Computed values

- CrB-type VB: r²SCAN lowest zone-center optical phonon frequency (negative if imaginary) 284.8 cm^-1, mean linear thermal expansivity at room temperature 4.961 ppm/K, Grüneisen constant γ at room temperature 1.393, C$_{p}$ at room temperature 33.32 J/(mol K), third-law entropy at 298.15 K 23.46 J/(mol K); vs experimental value: heat capacity 36.02 J/(mol K) (298 K), standard entropy 28 J/(mol K) (298 K)
- MoTa2W3 (P-3m1): PBEsol+DMFT electronic heat capacity coefficient 6.438 mJ/(mol K²)
- Nb$_{9}$Zr$_{2}$ (C2/m, no. 12): PBEsol+DMFT electronic heat capacity coefficient 40.36 mJ/(mol K²)
- YScN$_{2}$ (P4/nmm, no. 129): PBEsol third-law entropy at 298.15 K 75.64 J/(mol K)
- Zr3Au6Fe2Co (C2/m): PBEsol+DMFT electronic heat capacity coefficient 13.91 mJ/(mol K²)
- Ba$_{4}$S$_{3}$ (R$\bar{3}$m, no. 166): r²SCAN+rVV10 convex hull distance ΔE$_{hull}$ 34 meV/atom, E$_{coh}$ per atom 4.66 eV per atom, electronic DOS g(E$_{F}$) 0.29 per eV per atom, bare electronic specific heat coefficient γ 4.69 mJ/(mol K²), density 4.05 g/cc
- Fe$_{3}$Ta$_{2}$La (P4/mmm, no. 123), (110) surface plane, thickness t = 8.6 Å: PBEsol+DMFT electronic heat capacity coefficient 49.266 mJ/(mol K²)
- ZnPt$_{6}$Sb (Fm$\bar{3}$m, no. 225): r²SCAN convex hull distance ΔE$_{hull}$ 39 meV/atom, E$_{coh}$ per atom 5.05 eV per atom, electronic DOS g(E$_{F}$) 0.60 per eV per atom, bare electronic specific heat coefficient γ 11.28 mJ/(mol K²), density 18.02 g/cc, formation energy per atom including spin-orbit coupling -0.257 eV per atom
- SrIn4 (I4/mmm): r²SCAN convex hull distance ΔE$_{hull}$ 0.0 meV/atom, E$_{coh}$ per atom 2.69 eV per atom, electronic DOS g(E$_{F}$) 0.18 per eV per atom, bare electronic specific heat coefficient γ 2.10 mJ/(mol K²), density 6.22 g/cc
- Ti3V2N4 (C2/m), at 4 GPa: PBEsol+DMFT electronic heat capacity coefficient 5.652 mJ/(mol K²)
- YCu2 (Imma): r²SCAN convex hull distance ΔE$_{hull}$ 0.0 meV/atom, E$_{coh}$ per atom 4.21 eV per atom, electronic DOS g(E$_{F}$) 0.61 per eV per atom, bare electronic specific heat coefficient γ 4.32 mJ/(mol K²), density 6.78 g/cc; vs experimental value: Sommerfeld coefficient 8.19 mJ/(mol K²) (from 1.5 to 300 K, from the heat capacity, on a polycrystal)
- ZrAl2Ga (I4/mmm): PBEsol third-law entropy at 298.15 K 114.04 J/(mol K)
- LaCa$_{3}$ (R$\bar{3}$m, no. 166): r²SCAN convex hull distance ΔE$_{hull}$ 30 meV/atom, E$_{coh}$ per atom 2.52 eV per atom, electronic DOS g(E$_{F}$) 0.92 per eV per atom, bare electronic specific heat coefficient γ 8.64 mJ/(mol K²), density 2.56 g/cc
- C6H6AgClO4 (Cmcm): r²SCAN+rVV10 50 K vibrational entropy 49 J/(mol K), 100 K vibrational entropy 110 J/(mol K), 200 K vibrational entropy 196 J/(mol K), 298 K vibrational entropy 265 J/(mol K), 600 K vibrational entropy 439 J/(mol K), 1000 K vibrational entropy 612 J/(mol K)
- ZrTi2Rh2In3 (Amm2): r²SCAN convex hull distance ΔE$_{hull}$ 22 meV/atom, E$_{coh}$ per atom 4.72 eV per atom, electronic DOS g(E$_{F}$) 0.37 per eV per atom, bare electronic specific heat coefficient γ 6.96 mJ/(mol K²), density 8.29 g/cc
- In$_{3}$Ni$_{2}$Zr (P6/mmm, no. 191): PBEsol+DMFT electronic heat capacity coefficient 8.100 mJ/(mol K²)